Simulation summary

crystal, symmetry, system, theory, result, experimental value
Ba3ZnTiWO9, P63mc, -, r²SCAN, modulus of rigidity (G) 51.6 GPa; Young's modulus 136 GPa; transverse contraction ratio 0.32; density ρ 6.83 g/cc; modulus of hydrostatic compression 123 GPa; universal anisotropic index 0.40, -
Mn7F16, C2/m, -, r²SCAN, enthalpy of formation -2.86 eV per atom, -
Pnma GaO2H(100) on P4/nmm BaHCl(001), -, -, r2SCAN+rVV10, interfacial work of separation 0.631 J/m²; shortest interatomic distance across the interface 2.67 Å; interfacial dipole 0.0932 eV, -
Sr2Sb2O2S3, C2/m, -1.2% isotropic strain within the (001) plane, GW (G0W0@r2SCAN), calculated energy gap 1.97 eV, "unstrained Sr2Sb2O2S3 (P21/c): band gap 2.44 eV (powder, diffuse reflectance)"